DFT results

r2SCAN+U+rVV10 predicts that triclinic AuBr3ClFe (P1, #1) has a mean electron mass of 22.00 m_e.
r2SCAN+rVV10 with HSE06 band edges predicts that H_{i} in tetragonal beryllium hypophosphite (P41212, #92) has a transition level above valence band (+1/0) of 4.10 eV, a transition level below conduction band (+1/0) of 3.42 eV, a transition level above valence band (0/-1) of 4.34 eV and a transition level below conduction band (0/-1) of 3.17 eV.
r²SCAN gives tetragonal Fe4Hf5Mn (P4/mmm, #123) a resistivity times mean free path along worst axis of 59.1 ×10⁻¹⁶ Ω m².
HSE06 gives the (001) surface of InGa7N8 (Cm) (ending in Ga2N2 over N, from the bulk band edges) a surface electron affinity of 3.38 eV.
r²SCAN gives triclinic LiO9P3Pb (P-1, #2) an electron Frohlich coupling of 5.92, a hole Frohlich coupling of 7.79 and a mean longitudinal polar phonon of 48 meV.
r²SCAN predicts that tetragonal BaGaPRh2 (I4mm, #107) has a field gradient Vzz (Ga) of 2.00 ×10²¹ V/m², a field gradient's asymmetry (Ga) of 0.00, a quadrupole coupling size (Ga) of 8.27 MHz, a highest NQR line (Ga) of 4.13 MHz, a field gradient Vzz (P) of -0.24 ×10²¹ V/m² and a field gradient's asymmetry (P) of 0.00.
r²SCAN gives rhombohedral CuNiSrZn (R3m, #160) a density of 5.752 g/cm³, a mean distance to the nearest neighbour of 2.559 Å, a lattice constant a of 4.187 Å, a lattice constant c of 15.70 Å and a mean distance from the Zn site to its 6 nearest neighbours of 2.440 Å.
r²SCAN predicts that hexagonal Al3C3Hf (P63/mmc, #194) has a contrast of the reflectance between polarisations at 555 nm of 20 points.
r2SCAN+U predicts that CaZn2MnF8 (I-4) has a volume of 12.1 Å³/atom.
HSE06 predicts that F_{O} in alpha-molybdenum trioxide (4c (0.09, 0.25, 0.52)) (remark: further charges may be stable) has an emission width at 300 K (hole capture at charge 0) of 0.55 eV.
HSE06 predicts that Rb2Hf3OF12 (R-3m) has a computed band gap of 8.41 eV.
r²SCAN predicts that tetragonal Hf3NiRh2 (P4/mmm, #123) has an energy of formation of -0.73 eV/atom.
r²SCAN predicts that orthorhombic CaGaLaO4 (Pnma, #62) (evaluated at temperature T = 600 K) has a lattice thermal conductivity (a) of 2.5 W/(m K), a lattice thermal conductivity (b) of 4.1 W/(m K) and a lattice thermal conductivity (c) of 3.4 W/(m K).
rev-vdW-DF2 predicts that monoclinic AlIS (P21/m, #11) has a volume of 29.8 Å³/atom.
PBEsol predicts that Pd_{Ti} in CsCl-type CoTi (site fraction 1/16) has a density of states within about 0.4 eV of the Fermi level of 1.009 states/eV per atom, a spin polarisation near the Fermi level of 9.03 %, a net spin moment of the cell of 5.649 μB and a largest spin moment on one atom of 0.611 μB.
r2SCAN with HSE06 band edges predicts that V_{Bi} in tetragonal AlBiNi2Ti2 (I-42d, #122) (growth conditions most conducive to defect formation) has a formation energy with Fermi level at valence band top (charge +1) of 3.64 eV, a formation energy with Fermi level at valence band top (charge 0) of 4.10 eV and a formation energy with Fermi level at valence band top (charge -3) of 6.28 eV.
r²SCAN predicts that tetragonal AlBiCu2S4 (I-42m, #121) has a field gradient Vzz (S) of 3.04 ×10²¹ V/m², a field gradient's asymmetry (S) of 0.71, a quadrupole coupling size (S) of 5.10 MHz and a highest NQR line (S) of 2.76 MHz.
r2SCAN with spin–orbit coupling predicts that holes in the valence band of rhombohedral Hf3S8Zr (R-3m, #166) (remark: The undoped crystal's own electrons and holes change the coefficient by 10 μV/K or more up to 10¹⁸ per cm³ at 900 K, and the second set's often at heavier doping and lower temperature too. Those values hang on the gap, and on giving electrons and holes the same relaxation time. r2SCAN usually makes a gap too narrow. HSE06 gives these bands a gap of 1.69 eV) has a Seebeck coefficient at 600 K (doping 1e+18 per cm³) of 682 μV/K, a Seebeck coefficient at 600 K (doping 1e+19 per cm³) of 484 μV/K, a Seebeck coefficient at 600 K (doping 1e+20 per cm³) of 287 μV/K and a Seebeck coefficient at 600 K (doping 1e+21 per cm³) of 109 μV/K.
r2SCAN shifted to the HSE06 gap predicts that monoclinic strontium hafnium sulfide (P21/m, #11) has a refractive index at 589 nm (nearly perpendicular to the bc plane) of 2.50, a refractive index at 589 nm (at 5° from c) of 2.72 and a refractive index at 589 nm (along b) of 2.76.
r²SCAN predicts that monoclinic O3RhY (C2/c, #15) has an energy above hull of 86 meV/atom, a cohesive energy of 5.97 eV/atom and a density of 6.82 g/cm³.
r2SCAN+U predicts that Rb2NpO2Cl4 (C2/m) has a mean Bader basin volume (Rb) of 28.4 Å³, a mean Bader basin volume (Np) of 15.9 Å³, a mean Bader basin volume (O) of 18.7 Å³ and a mean Bader basin volume (Cl) of 32.7 Å³.
r2SCAN+rVV10 predicts that cubic AlBa3O (Pm-3m, #221) has a bulk modulus of 37 GPa.
r²SCAN gives PbHfF6 (Cmme) a density of 7.44 g/cm³, an energy above competing phases of -15 meV/atom and a cohesive energy of 5.35 eV/atom.
r²SCAN predicts that the (100) face of Heusler AlNi2Ta (a half layer of Ni termination above TaAl) has a tensile surface stress averaged over directions of 2.9 N/m.
r²SCAN gives rhombohedral As6BaBe8 (R-3, #148) an electron mass (in the ab plane) of 0.79 m_e and an electron mass (along c) of 0.40 m_e.
r²SCAN gives tetragonal FePt15Zn4 (P4/mmm, #123) a sizes of spin moments (with spin-orbit coupling, Fe) of 3.52 μB.
r2SCAN+rVV10 gives triclinic C12H15ClN2OS (P-1, #2) an electron density of states mass of 7.3 m_e, an effective density of conduction states at 300 K of 4.9e+20 per cm³, a distance to the next conduction band of 0.00 eV, a hole mass of 37 m_e, a hole density of states mass of 11 m_e and an effective density of valence states at 300 K of 9.4e+20 per cm³.
r²SCAN gives Ba2IrAu (P21/m) a mean interband ε2 from 800 to 2500 nm of 20.
r2SCAN+rVV10 predicts that monoclinic RhSnTe4 (C2/m, #12) has a reflectance (450 nm) of 56 %, a reflectance (550 nm) of 50 %, a reflectance (633 nm) of 49 % and a reflectance (650 nm) of 49 %.
PBE gives hexagonal Pb3Sc5 (P63/mcm, #193) a volume of 24.6 Å³/atom. Experiment gives it a volume of 23.90 Å³/atom (diffraction).
r²SCAN predicts that Au2RhIn (P4/mmm) has an absorption of a small sphere in water (400 to 700 nm) of 14 μm²/μm³ and an absorption of a small sphere in water (700 to 1350 nm) of 5.7 μm²/μm³.
r2SCAN+rVV10 gives FrMg4Bi2Sb (P4/mmm) a distance to the next valence band of 0.00 eV.